Calculated properties

DFT (r2SCAN) gives Rb2HfSi2O7 (space group P21/m) a volume of 14.6 Å³ per atom. DFT (r2SCAN) gives Sc4Ta2Sn3C3 (space group C2/c) a volume of 17.0 Å³ per atom. DFT (r2SCAN) predicts that a randomly mixed alloy of Sc₅Si₀.₇₅Sn₂.₂₅ (space group P6₃/mcm) has a volume of 22.5 Å³ per atom. rigid-ion Morse (force field) predicts that β-cristobalite SiO₂ (space group I4̄2d) (remark: doubtful) has a volume of 17.0 Å³ per atom. In experiments on SiO2 (P3221), the volume is 12.57 Å³/atom (diffraction). DFT (PBEsol) predicts that trigonal Hf₂CN₄ (space group P3̄m1) has a volume of 12.1 Å³ per atom. PET-OMAD-S+D3(BJ) (machine-learned potential) gives rhombohedral ZnSiO₃ (space group R3c) a volume of 8.3 Å³ per atom. When ZnSiO3 (C2/c) is measured, the volume is 11.05 Å³/atom (diffraction). LC-ωPBE predicts that tetragonal AgGaSe₂ (space group P4̄m2) has a volume of 23.9 Å³ per atom. Experimentally, AgGaSe2 (I-42d) has a volume of 24.42 Å³/atom (diffraction). DFT (r2SCAN) gives monoclinic Sr₂GaTaO₆ (space group C2/m) a volume of 12.3 Å³ per atom. As measured, Sr2GaTaO6 (I4/m) has a volume of 12.27 Å³/atom (298 K, diffraction).